| Compound | Space group | System | Theory | Remark | Result | measured |
|---|---|---|---|---|---|---|
| rhombohedral MgIr4Ga3 | R-3m, No. 166 | - | r2SCAN | - | per-atom electron population of the occupied Ir(5d) states 8.2; centre of gravity of the occupied Ir 5d states with respect to the Fermi energy -3.16 eV; per-atom electron population of the occupied Ga(4s) states 1.1; centre of gravity of the occupied Ga 4s states with respect to the Fermi energy -8.28 eV; per-atom electron population of the occupied Ga(4p) states 2.3; centre of gravity of the occupied Ga 4p states with respect to the Fermi energy -4.91 eV | - |
| orthorhombic YbBi2 | Cmcm, No. 63 | - | r2SCAN+rVV10 | metallic, and in good metals electrons carry most of the heat | Pugh's ductility index (B/G) 2.32; longitudinal speed of sound 2.63 km/s; transverse sound velocity 1.37 km/s; average sound speed v_avg 1.54 km/s; θ_Debye 148 K; minimum lattice thermal conductivity κ_min 0.31 W/mK | Debye temperature 148 K (calorimetric, T^3 term of low-temperature heat capacity) |
| MgCoIn4 | Pmma | - | r2SCAN | - | Co quadrupolar coupling constant CQ (absolute value) 5.88 MHz; max. NQR freq. (Co) 1.23 MHz | - |
| In4Ga | P-1 | - | r2SCAN | - | E_form 0.04 eV atom⁻¹ | - |
| trigonal BaMgO2 | P3_121, No. 152 | - | TASK | - | theoretical energy gap 5.52 eV | - |
| tetragonal K3Zn2F7 | I4/mmm, No. 139 | zinc self-interstitial (Zn_i), in the growth environment that most promotes this defect | r2SCAN with HSE06 band edges | further charges may be stable | formation energy in the +2 charge state with the Fermi level at the valence band maximum -4.86 eV; formation energy in the 0 charge state with the Fermi level at the valence band maximum 3.70 eV | - |
| hexagonal Zr3Ti3CoSeS | P-6, No. 174 | - | r2SCAN | - | E_form -0.87 eV atom⁻¹ | - |
| monoclinic RuFeP4 | P2/m, No. 10 | +1% equibiaxial strain in (001) | rMS-RPBEl | - | cell volume per atom 13.8 Å3/atom | - |
| orthorhombic ordered W0.5Mo0.5O2 | Cmmm, No. 65 | - | r2SCAN+U | - | valence band effective density of states Nv at 300 K 5.2e+19 cm⁻³; splitting between the top valence band and the next same-spin band 1.54 eV; E_VBM − E_VBM(opposite spin) 2.27 eV | - |
| orthorhombic UCrB4 | Pbam, No. 55 | - | r2SCAN | - | total DOS at the Fermi energy calculated with SOC 0.52 per eV per atom | - |
| tetragonal Fe4Rh5 | I4/mmm, No. 139 | - | r2SCAN | - | Fe 3d projected DOS at the Fermi level (states/eV per Fe atom) 0.33; Rh 4d projected DOS at the Fermi level (states/eV per Rh atom) 1.03 | - |
| monoclinic Au2HgSiSSe3 | Cm, No. 8 | - | GW (G0W0 from PBEsol) | - | theoretical energy gap 0.98 eV | - |
| orthorhombic Sr3OTe2 | Pnma, No. 62 | - | HSE06 | - | theoretical energy gap 2.84 eV | - |
| rhombohedral CsBa2Zn2F9 | R3m, No. 160 | - | r2SCAN shifted to the HSE06 gap | - | direct absorption onset at α = 1 μm⁻¹ 8.26 eV; theoretical offset of the absorption onset above the band gap 0.83 eV; direct absorption onset at α = 10 μm⁻¹ 9.03 eV; α_dir(589 nm) 0.00 per μm; theoretical maximum power conversion efficiency of a 0.5 μm thick solar cell from direct absorption 0.0 % | - |
| AlAs(110) grown on PrOBr(001) | - | - | r2SCAN+rVV10 | - | W_sep 0.17 J m⁻²; shortest interatomic distance across the interface 3.56 Å; interface dipole 0.08 eV | - |
| Mg8Rh2Ir | C2/m | - | r2SCAN | - | spectral extent of optical hyperbolicity 0.00 eV; average interband contribution to Im(ε) in the 800–2500 nm range 31 | - |
| hexagonal GdAgGe | P-62m, No. 189 | - | PBEsol | - | cell length a 7.086 Å; c-axis lattice parameter 4.210 Å | a = 7.17, c = 4.241 Å (hexagonal ZrNiAl-type, single crystal, 300 K, powder XRD) |
| orthorhombic La2YRu | Pnma, No. 62 | - | r2SCAN | - | principal component of the electric field gradient at the lanthanum site 8.23 ×10²¹ V/m²; La quadrupolar asymmetry parameter ηQ 0.79; La quadrupolar coupling constant CQ (absolute value) 41.0 MHz; max. NQR freq. (La) 8.20 MHz; principal component of the electric field gradient at the yttrium site -8.02 ×10²¹ V/m²; Y quadrupolar asymmetry parameter ηQ 0.61 | - |
| orthorhombic YAgSSe | Cmm2, No. 35 | - | PET-OMat-S (machine-learned potential) | - | lowest zone-centre optic mode frequency (negative when imaginary) 37.85 cm^-1 | - |
| orthorhombic Sr3SiO | Pnma, No. 62 | at 300 kelvin | r2SCAN+rVV10 | - | a-axis phonon thermal conductivity κph 2.8 W/mK; lattice thermal conductivity along the b axis 2.7 W/mK; κph ∥ c 2.9 W/mK | - |
| trigonal Cs3AgPd2F9 | P-3m1, No. 164 | - | HSE06 | - | theoretical energy gap 0.00 eV | - |
| orthorhombic Cu4GaSn | Cmcm, No. 63 | - | r2SCAN | - | compression modulus 122 GPa | - |
| rhombohedral TlTmTe2 | R-3m, No. 166 | - | r2SCAN+rVV10 | without LO-TO splitting | maximum zone-center phonon frequency (no LO-TO splitting) 143 cm^-1 | - |
| interface of GaAs with Ge, strained to In0.25Ga0.75As (110) | - | - | HSE06 + spin-orbit coupling | - | ΔEv (GaAs relative to Ge) -0.576 eV; theoretical Eg(GaAs) 0.948 eV; theoretical Eg(Ge) 0.340 eV | the interface of Ge with GaAs: valence band offset 0.49 eV (Ge's edge is the higher, average over several GaAs faces, amorphous and crystalline Ge, photoemission) |
| triclinic TiBr3 | P-1, No. 2 | - | HSE06 | - | electronic dielectric constant 4.06; refraction index 2.01; optical birefringence 0.239; sub-bandgap reflectance 0.113; αe 13.8 Å³ per formula unit | - |
| rhombohedral NdAlO3 | - | pH: 7 | a Pourbaix diagram (r2SCAN, with tabulated energies of ions and oxides) | - | ΔG_pbx (pH 7, 1.23 V) 0.06 eV atom⁻¹; proportion of atoms other than O and H forming aqueous or gaseous species at 1.23 V and pH 7 50 % | - |
| Ca3FeN3 | Cmcm | - | r2SCAN | - | effective mass of holes in the a direction 0.66 m0; mh* along c 4.1 m0 | - |
| alpha-quartz GeO2 | - | aluminum-yttrium pair (Al_Ge–Y_Ge) | PBE0 | Al_Ge–Y_Ge can rearrange into a lower defect | (−/0) CTL above the VBM 3.20 eV; (2−/−) CTL above the VBM 3.44 eV | - |
| cubic HfSTe | F-43m, No. 216 | - | HSE06 | - | compression modulus 39 GPa | - |
| rhombohedral LaFAt2 | R3m, No. 160 | isolated sheet, number of layers: 1 | rVV10 | - | cleaving energy 0.31 J m⁻² | - |
| Sc5RuIn2 | Pbam | - | r2SCAN | - | average Sc Bader charge 1.36 e; average Ru Bader charge -2.87 e; average In Bader charge -1.95 e | - |
| orthorhombic LiInTe2 | Pmc2_1, No. 26 | - | HSE06 | - | theoretical minimum direct band gap 1.81 eV | LiInTe2 (chalcopyrite, I-42d): band gap 1.46 eV |